Formula, Symmetry, Functional, Remark, Result, measured
MgMnV2O6, "C2/c, no. 15", r2SCAN+U, -, energy above hull 67 meV/atom; density 3.99 g/cm³, -
KIn2PuI6, "R3, no. 146", r2SCAN+U, -, energy above hull 29 meV/atom; density 4.42 g/cm³, -
Rb6Si10O23, "P-62m, no. 189", DFT-r2SCAN, -, energy above hull 19 meV/atom; cohesive energy 5.80 eV/atom; density 2.97 g/cm³, -
C26H24N2O4, "P-1, no. 2", r2SCAN+rVV10, -, energy above hull 166 meV/atom; cohesive energy 5.13 eV/atom; density 1.42 g/cm³, -
Ba2ScUO6, "Fm-3m, no. 225", r2SCAN+U, "One compound that might be among its lowest competing phases, Ba17U11O42 (from the Materials Project, space group P-1, with 70 atoms in its primitive cell), went uncalculated, so the energy above the hull may be too low", energy above hull 0.0 meV/atom, -
In4SiS4, "Cc, no. 9", r2SCAN+rVV10, -, energy above hull 93 meV/atom; cohesive energy 3.61 eV/atom; density 4.48 g/cm³, -
CdZn(SCN)4, I-4, DFT-r2SCAN, -, energy above hull 271 meV/atom; cohesive energy 4.56 eV/atom; density 2.42 g/cm³, -
Rb2Na2CeO4, "C2/m, no. 12", DFT-r2SCAN, -, energy above hull 0.0 meV/atom; cohesive energy 4.28 eV/atom; density 4.14 g/cm³, -
Al4As2O9, "Pbam, no. 55", DFT-r2SCAN, -, energy above hull 0.0 meV/atom; cohesive energy 5.68 eV/atom; density 3.95 g/cm³, -
Ca2RhZrO6, P21/c, DFT-r2SCAN, -, energy above hull 34 meV/atom; cohesive energy 5.96 eV/atom; density 5.09 g/cm³, -
CsAuP, Cmce, r2SCAN+rVV10, -, energy above hull 0.0 meV/atom; cohesive energy 3.30 eV/atom; density 6.64 g/cm³; formation energy with spin-orbit coupling -0.585 eV/atom, -
Co3V2O8, Cmc21, r2SCAN+U, -, energy above hull 0.0 meV/atom; density 4.69 g/cm³, "Co3V2O8 (Cmce): density = 4500 kg/m³, or 4.5 g/cm³"
BaNi2(PO4)2, "R-3, no. 148", r2SCAN+U, -, energy above hull 0.0 meV/atom; density 4.73 g/cm³, -
CaTiTeO6, "P-31c, no. 163", DFT-r2SCAN, -, energy above hull 0.0 meV/atom; cohesive energy 5.34 eV/atom; density 4.48 g/cm³; formation energy with spin-orbit coupling -2.436 eV/atom, -
Sr4SbSe2, "Cmcm, no. 63", r2SCAN+rVV10, -, energy above hull 71 meV/atom; cohesive energy 4.04 eV/atom; density 4.31 g/cm³; formation energy with spin-orbit coupling -1.759 eV/atom, -
MgAl2TiO6, "R3, no. 146", DFT-r2SCAN, -, energy above hull 46 meV/atom; cohesive energy 6.29 eV/atom; density 3.98 g/cm³, -
RuBiSb, "P21/c, no. 14", DFT-r2SCAN, -, energy above hull 42 meV/atom; cohesive energy 3.81 eV/atom; density 10.5 g/cm³; formation energy with spin-orbit coupling -0.069 eV/atom, -
Ba2SbCl, Pnma, r2SCAN+rVV10, -, energy above hull 24 meV/atom; cohesive energy 4.12 eV/atom; density 4.58 g/cm³; formation energy with spin-orbit coupling -1.981 eV/atom, -
RbAg2F3, "Pmmn, no. 59", DFT-r2SCAN, -, energy above hull 33 meV/atom; cohesive energy 3.24 eV/atom; density 5.76 g/cm³, -
ZnIrTaO6, "P42nm, no. 102", DFT-r2SCAN, -, energy above hull 70 meV/atom; cohesive energy 5.57 eV/atom; density 8.87 g/cm³; formation energy with spin-orbit coupling -1.850 eV/atom, -
BaSr6Mg2, "C2/m, no. 12", DFT-r2SCAN, -, energy above hull 44 meV/atom; cohesive energy 1.80 eV/atom; density 2.66 g/cm³, -
PbCdSn2Br8, "P2/m, no. 10", r2SCAN+rVV10, -, energy above hull 57 meV/atom; cohesive energy 2.82 eV/atom; density 4.97 g/cm³; formation energy with spin-orbit coupling -0.854 eV/atom, -
orthorhombic CuFe2S3, -, DFT-r2SCAN, -, energy above hull 0.0 meV/atom; cohesive energy 4.24 eV/atom; density 4.09 g/cm³, "density = 4.028 g/cm³ (cubanite, 293 K)"
LiAgNpO5, "C2/c, no. 15", DFT-r2SCAN, -, energy above hull 88 meV/atom; cohesive energy 4.79 eV/atom; density 6.49 g/cm³; formation energy with spin-orbit coupling -1.964 eV/atom, -
C14H18N4O3, "P-1, no. 2", r2SCAN+rVV10, -, energy above hull 206 meV/atom; cohesive energy 4.75 eV/atom; density 1.38 g/cm³, -
cerium(III) thioborate (CeBS3), "Pna21, no. 33", DFT-r2SCAN, -, energy above hull 0.0 meV/atom; cohesive energy 5.29 eV/atom; density 3.95 g/cm³, -
Li2V3O6, P1, r2SCAN+U, -, energy above hull 54 meV/atom; density 4.07 g/cm³, -
(C4H4N2)(C6H2O2F4), P-1, r2SCAN+rVV10, -, energy above hull 352 meV/atom; cohesive energy 5.05 eV/atom; density 1.82 g/cm³, -
Tl3Tb2SbSe6, "C2/m, no. 12", r2SCAN+rVV10, 4f levels left out, energy above hull 3 meV/atom; density 7.40 g/cm³; formation energy with spin-orbit coupling -1.166 eV/atom, -
Li2Be2O3, "C2/c, no. 15", DFT-r2SCAN, -, energy above hull 9 meV/atom; cohesive energy 5.30 eV/atom; density 2.62 g/cm³, -
Sr3SnCl8, "I4/mmm, no. 139", r2SCAN+rVV10, -, energy above hull 25 meV/atom; cohesive energy 4.13 eV/atom; density 3.32 g/cm³; formation energy with spin-orbit coupling -2.477 eV/atom, -
Rb3HfF7, "Cm, no. 8", DFT-r2SCAN, -, energy above hull 0.0 meV/atom; cohesive energy 4.89 eV/atom; density 4.33 g/cm³; formation energy with spin-orbit coupling -3.552 eV/atom, -